cubic cadmium difluoride | OFR2 | shear modulus of a randomly oriented polycrystal 32.8 GPa | isotropic Young's modulus 89.6 GPa | isotropic Poisson's ratio 0.367 | C11 186 GPa | C12 74.8 GPa | C13 74.8 GPa; vs expt.: shear modulus 33 GPa, Poisson's ratio 0.36 (fluorite, 295 K, Hill average of single-crystal constants, ultrasonic pulse), C11 182.7 GPa, C12 68 GPa (fluorite, single crystal, 300 K, ultrasonic)
hexagonal gallium mononitride | r2SCAN+rVV10 | shear modulus of a randomly oriented polycrystal 114 GPa | isotropic Young's modulus 287 GPa | isotropic Poisson's ratio 0.261 | C11 366 GPa | C12 137 GPa | C13 98.5 GPa; vs expt.: shear modulus 123 GPa (isotropic average of measured elastic constants), Young's modulus 323 GPa (single crystal, 298 K), Poisson's ratio 0.183 (298 K), C11 377 GPa (hexagonal, single crystal), C12 141 GPa (wurtzite, 300 K), C13 106 GPa (single crystal, 300 K)
xenotime holmium(III) phosphate | revPBE+D3 | shear modulus of a randomly oriented polycrystal 64.9 GPa | isotropic Young's modulus 170 GPa | isotropic Poisson's ratio 0.309 | C11 282 GPa | C12 28.2 GPa | C13 96.8 GPa; vs expt.: Young's modulus 170 GPa (polycrystal, 98% dense), Poisson's ratio 0.299 (polycrystal, 98% dense)
orthorhombic cobalt monophosphide | r2SCAN | shear modulus of a randomly oriented polycrystal 118 GPa | isotropic Young's modulus 296 GPa | isotropic Poisson's ratio 0.253 | C11 382 GPa | C12 125 GPa | C13 115 GPa
BN (F-43m) | revPBE+D3 | shear modulus of a randomly oriented polycrystal 395 GPa | isotropic Young's modulus 882 GPa | isotropic Poisson's ratio 0.115 | C11 795 GPa | C12 175 GPa | C13 175 GPa; vs expt.: shear modulus 405 GPa (cubic, polycrystal, 298 K), Young's modulus 900 GPa (cubic, polycrystal, 298 K, binderless sintered, grain size 2-12 um), Poisson's ratio 0.15 (cubic), C11 820 GPa, C12 190 GPa (cubic (c-BN))
α-BIBO (No. 5) | BLYP (remark: it relaxed far from the starting structure) | shear modulus of a randomly oriented polycrystal 23.4 GPa | isotropic Young's modulus 60.3 GPa | isotropic Poisson's ratio 0.288 | C11 144 GPa | C12 68.0 GPa | C13 57.0 GPa
C11b tungsten silicide | revTPSS | shear modulus of a randomly oriented polycrystal 207 GPa | isotropic Young's modulus 482 GPa | isotropic Poisson's ratio 0.166 | C11 453 GPa | C12 135 GPa | C13 104 GPa; vs expt.: shear modulus 204 GPa, Young's modulus 438 GPa (tetragonal), Poisson's ratio 0.15 (single crystal, ultrasonic pulse echo at room temperature), C11 442.8 GPa, C12 121.7 GPa, C13 81 GPa